r²SCAN with HSE06 band edges run on AlV3O9 (C2/c), substitutional Mg impurity at the Al site (Mg_Al) finished: transition level above valence band (0/-1) = 0.85 eV, transition level below conduction band (0/-1) = 3.05 eV
PBEsol+DMFT run on TiTe2 (P63mc), using the ZrTe2 cell parameters finished: largest lasting moment of a d shell in the paramagnet = 0.121 μB, largest instantaneous moment of a d shell = 1.502 μB, mass enhancement of the quasiparticles = 1.172
r2SCAN meta-GGA run on Y6CSe2S3 (C2/m) finished: resistivity times mean free path along worst axis = 68.1 ×10⁻¹⁶ Ω m²
r2SCAN meta-GGA run on Mg6MnS8 (110) surface (Fm-3m), a half-occupied layer of S termination above a half-occupied layer of Mg, a half-occupied layer of S and Mg2MnS4 finished: moment within spheres of topmost atoms (Mn) = 3.04 μB
r²SCAN with hybrid band edges run on a-P0.6Hf0.4O1.67N0.42/GaN interface (remark: a learned potential made the glass; this method failed a lab check: barrier for electrons) finished: electron barrier = 2.998 eV
r²SCAN+rVV10 run on Li3CmTe3 (R-3) finished: mean Bader charge (Li) = 0.88 e, mean Bader charge (Cm) = 1.66 e, mean Bader charge (Te) = -1.43 e
r²SCAN+rVV10 run on Fr2CuCrSe4 (Fddd) finished: magnetisation = 0.045 T, spin polarisation at Fermi level = 94 %
r2SCAN meta-GGA run on Rb2Ni2PuS4 (C2/m) finished: energy of formation = -1.28 eV per atom
r2SCAN meta-GGA run on cristobalite-type BAsO4 finished: specific heat at 300 K = 0.587 J/(g K)
r2SCAN meta-GGA run on Co4SnS8 (F-43m) finished: energy of formation = -0.46 eV per atom
r²SCAN+rVV10 run on Ba2ScGaSe5 (Cmc21) (remark: without LO-TO splitting) finished: top optical phonon = 290 cm⁻¹
r²SCAN+rVV10 run on TlInHfBr6 (P-31c) finished: field gradient Vzz (Tl) = 4.47 ×10²¹ V/m², field gradient's asymmetry (Tl) = 0.00, field gradient Vzz (In) = 2.28 ×10²¹ V/m², field gradient's asymmetry (In) = 0.00, quadrupole coupling size (In) = 42.5 MHz, highest NQR line (In) = 7.09 MHz
r²SCAN+rVV10 run on Hf5Te4(110) on CsAgO(110) finished: shortest distance across = 1.89 Å, interface dipole = 1.98 eV
DFT (PBEsol) run on SbF3 (P63/mmc) (remark: doubtful) finished: hole mass (harmonic mean over directions) = 1.874 m_e
r²SCAN with HSE06 band edges run on La on ZnO(000-1) (remark: this method failed its lab check) finished: electron barrier = -0.58 eV, hole barrier = 3.08 eV
B3LYP run on kesterite-type Cu2ZnGeS4, based on the r2SCAN crystal structure finished: theoretical band gap = 2.16 eV [lab value: band gap = 2.11 eV (10 K, optical transmission)]
r²SCAN+rVV10 run on GeSb4Te4 (P-3m1) finished: colour CIELAB (L*) = 89, colour CIELAB (a*) = 0.00, colour CIELAB (b*) = -3, colour CIELAB (C*) = 3
HSE06 hybrid DFT run on Ba2FeTaO6 (P4/mmm), under biaxial strain of -1.6% in the (001) plane (remark: not the ground state) finished: largest spin moment on one atom = 4.233 μB
DFT (PBEsol) run on CoCuAl2 (P4/mmm) (remark: without LO-TO splitting) finished: top optical phonon = 363 cm⁻¹
SevenNet-l3i5 (machine-learned potential) run on Ti2WAl3 (R-3m) (remark: without LO-TO splitting) finished: top optical phonon = 579 cm⁻¹
constrained RPA (on r²SCAN's bands without spin) run on MoOCl2 (Immm) finished: Hund's coupling J in the frontier d bands by constrained RPA = 0.27 eV, ratio of the cost of moving an electron between two ions to its orbitals' spread by hopping = 0.90, ratio U/W of the frontier d bands by constrained RPA = 0.45, repulsion U in the frontier d bands by constrained RPA = 3.1 eV
r2SCAN meta-GGA run on Ba2MgPt2In3 (Cm) finished: volume = 26.8 Å³ per atom
r²SCAN+U and PBEsol+U run on V4SiSe4S4 (F-43m) finished: largest longitudinal e = 0.15 C/m², largest longitudinal d = 1.9 pC/N, largest shear d = 3.8 pC/N, size of hydrostatic d = 0.3 pC/N, largest longitudinal g = 16.1 mV m/N, largest thickness coupling k2 = 0.2 %
r²SCAN+rVV10 with HSE06 band edges run on BaCu2O2(100) covered by CsAgO(101) finished: valence offset (film less substrate) = -0.95 eV, conduction offset (film less substrate) = -0.80 eV
r²SCAN with HSE06 band edges run on ordered Mg0.5Hg0.5O (R-3m), substitutional Li impurity at the Mg site (Li_Mg), at the chemical potentials of the host's decomposition phases (remark: further charges may be stable) finished: formation energy with Fermi level at valence band top (charge 0) = 2.34 eV, formation energy with Fermi level at valence band top (charge -1) = 3.10 eV
PBEsol+DMFT at 600 K with U = 10 eV run on Fe3O4 (Imma), u: 10.0, double counting: following, bands: pbesol, kelvin: 600 finished: magnetic ions' share of the states at the poorer edge of the gap by DMFT, taken as 0 if there is no gap or a wide band sets it = 0.00 %
r2SCAN meta-GGA run on zircon-type LuVO4, temperature: 300 finished: lattice thermal conductivity in its best direction at 300 K by the Boltzmann equation in r2SCAN = 7.53 W/(m K), mean lattice thermal conductivity with one isotope of each element at 300 K by the Boltzmann equation in r2SCAN = 6.84 W/(m K), share of the heat-carrying phonons' scattering that is by four-phonon collisions at 300 K by the Boltzmann equation in r2SCAN = 6.5 %, free path beyond which half of the heat is carried at 300 K by the Boltzmann equation in r2SCAN = 27.5 nm, lattice thermal conductivity along a at 300 K by the Boltzmann equation in r2SCAN = 6.48 W/(m K), lattice thermal conductivity along b at 300 K by the Boltzmann equation in r2SCAN = 6.48 W/(m K) [lab value: thermal conductivity = 8 W/(m K) (single crystal, along c, undoped, approximate literature average)]
r2SCAN meta-GGA run on Ca3Al2Ge2 (Immm) finished: elastic constant (C44) = 28.2 GPa, elastic constant (C55) = 39.4 GPa, elastic constant (C66) = 36.7 GPa
r2SCAN meta-GGA run on BaLa2Ru (Pmmn) finished: quadrupole coupling size (Ru) = 83.6 MHz, highest NQR line (Ru) = 24.1 MHz
r2SCAN meta-GGA run on Ca3Pt8Bi (R3m) finished: plasma frequency = 3.28 eV, rms Fermi velocity = 3.80 ×10⁵ m/s, resistivity times mean free path = 18.7 ×10⁻¹⁶ Ω m², lowest plasma frequency = 2.78 eV, highest plasma frequency = 3.50 eV, resistivity times mean free path along best axis = 17.0 ×10⁻¹⁶ Ω m²
r2SCAN meta-GGA run on Cu3Si (Pmmn) finished: elastic constant (C11) = 284 GPa, elastic constant (C12) = 118 GPa, elastic constant (C13) = 121 GPa, elastic constant (C22) = 242 GPa, elastic constant (C23) = 119 GPa, elastic constant (C33) = 237 GPa
r²SCAN+rVV10 with HSE06 band edges run on CaMg2Bi2 (P-3m1), substitutional O impurity at the Bi site (O_Bi), at the allowed chemical potentials that minimize its formation energy finished: formation energy with Fermi level in mid gap = 2.64 eV